Simulation summary

| compound | symmetry | observed | theory | volume [Å³/atom] |
|---|---|---|---|---|
| C5 Si2 Ta1 Ti2 | P3m1 | - | r2SCAN | 12.2 |
| B2 Co5 Mg2 Ni1 | P4/mbm | - | r2SCAN | 10.5 |
| Ag1 Gd1 Pb14 S16 | R-3m | - | r2SCAN+rVV10 | 25.8 |
| Sb3 Sc5 | Pnma | - | r2SCAN | 23.3 |
| NbMo | Cmmm | - | MS2 | 16.7 |
| Ga2 Mg1 O6 Sn1 | P-3m1 | - | rVV10 | 12.1 |
| WCrFe | Imma | - | PET-OMat-S (machine-learned potential) | 12.6 |
| Au1 C2 In1 Zr4 | P-6m2 | - | r2SCAN | 17.7 |
| CdCl2-type cobalt dichloride | R-3m | volume 21.09 Å³/atom (diffraction) | r2SCAN | 21.8 |
| TaW6Mo | P4/mmm | - | r2SCAN | 16.1 |
| Pd1 Y1 Zn1 | Pnma | - | r2SCAN | 19.4 |
| ordered Cs0.5Rb0.5LiS | P4mm | - | r2SCAN | 24.9 |